Calculated properties

r2SCAN+U predicts that K3Ni2F8 [Pmma] has a crystal density of 3.36 g/cm3 and an energy above the lowest-energy combination of other phases of 20 meV atom⁻¹.

r2SCAN+rVV10 gives Bi3O4Br [P4/mmm] a volume of 17.9 Å³/atom. As measured, Bi3O4Br (Pnna) has a volume of 19.23 Å³/atom (diffraction).

the Bethe-Salpeter equation (on r2SCAN's bands) gives Sr2NI [R-3m] a BSE-calculated electron–hole binding energy of the lowest-lying spin-singlet exciton of 0.354 eV, an energy offset ΔE of the lowest optically bright exciton from the lowest singlet state of 22 meV and a singlet–triplet exchange splitting of the lowest exciton of 44.2 meV.

DFT (r2SCAN) gives Ni3Zn2Si [P-3m1] a modulus of rigidity of 50 GPa and a Young's modulus E of 137 GPa.